DFT-r2SCAN run on Na8AmSi6O18 (R-3m) finished: magnetization M = 0.15 μB/atom
r²SCAN+rVV10 run on AgIn5Te8 (P-42m) finished: magnetization M = 0.00 μB/atom
r²SCAN+U run on Li2AgNiCl6 (P1) finished: magnetization M = 0.00 μB/atom
r²SCAN+U run on NaUIBr4 (C2/m) finished: magnetization M = 0.00 μB/atom
PBEsol+SOC run on Fe3Co (P2/m) finished: magnetization M = 2.29 μB/atom; vs measured: Fe0.75Co0.25 (alloy, Im-3m): saturation moment per atom 2.45 μB (magnetization)
DFT-r2SCAN run on Rb4CaBr6 (R-3c) finished: magnetization M = 0.00 μB/atom
rMS-RPBEl run on Sc5Co4Ni (P4/mmm), +0.8% uniaxial deformation along [100] finished: magnetization M = 0.14 μB/atom
r²SCAN+U run on Cs2MnW3O12 (R-3m) finished: magnetization M = 0.17 μB/atom
DFT-r2SCAN run on VPt5 (Cmmm) finished: magnetization M = 0.21 μB/atom
DFT-r2SCAN run on Y4CoGa3 (Pmm2) finished: magnetization M = 0.13 μB/atom
r²SCAN+rVV10 run on RbAgPuS3 (P21/m) finished: magnetization M = 0.67 μB/atom
DFT (LDA) run on Ti2CoCu (P4/mmm) finished: magnetization M = 0.00 μB/atom
r²SCAN+U run on NiScGaO4 (Imma) finished: magnetization M = 0.00 μB/atom
r²SCAN+U run on La2CoCrO6 (P21/c) finished: magnetization M = 0.30 μB/atom
DFT-r2SCAN run on NaY2IrO6 (P21/c) finished: magnetization M = 0.00 μB/atom
DFT-r2SCAN run on MgGa2SiN4 (I-42m) finished: magnetization M = 0.00 μB/atom
r²SCAN+rVV10 run on Rb2ZrTe3 (P21/c) finished: magnetization M = 0.00 μB/atom
r²SCAN+rVV10 run on CsAg2AsSeS3 (P1) finished: magnetization M = 0.00 μB/atom
DFT-r2SCAN run on V3Ni2Ir3 (Immm) finished: magnetization M = 0.00 μB/atom
DFT-r2SCAN run on Y7Au2S2 (Imm2) finished: magnetization M = 0.28 μB/atom
DFT-HSE06 run on Tl4IrO4 (C2/m) finished: magnetization M = 0.33 μB/atom
DFT-r2SCAN run on La6Co2Cu (Immm) finished: magnetization M = 0.00 μB/atom
r²SCAN+rVV10 run on CdGa3SnP5 (P1) finished: magnetization M = 0.00 μB/atom
DFT-PBEsol run on Cr2Co8In5Ga (I4/mmm) finished: magnetization M = 0.46 μB/atom
DFT-r2SCAN run on CaCoN3 (C2/m) finished: magnetization M = 0.00 μB/atom
r²SCAN+U run on La4Co3O9 (Pnma) finished: magnetization M = 0.00 μB/atom
DFT-r2SCAN run on SrMg3Ga (P21/m) finished: magnetization M = 0.00 μB/atom
r²SCAN+rVV10 run on ScRu2Si2 (I4/mmm) finished: magnetization M = 0.00 μB/atom
DFT-r2SCAN run on Co4IrS8 (C2/m) finished: magnetization M = 0.00 μB/atom
DFT-r2SCAN run on ordered W0.5Mo0.5C (Pmm2) finished: magnetization M = 0.00 μB/atom
DFT-r2SCAN run on BaTiMnSb2O (Pmmm) finished: magnetization M = 0.58 μB/atom
r²SCAN+rVV10 run on Rb3Ce2PuSe6 (C2/m) finished: magnetization M = 0.58 μB/atom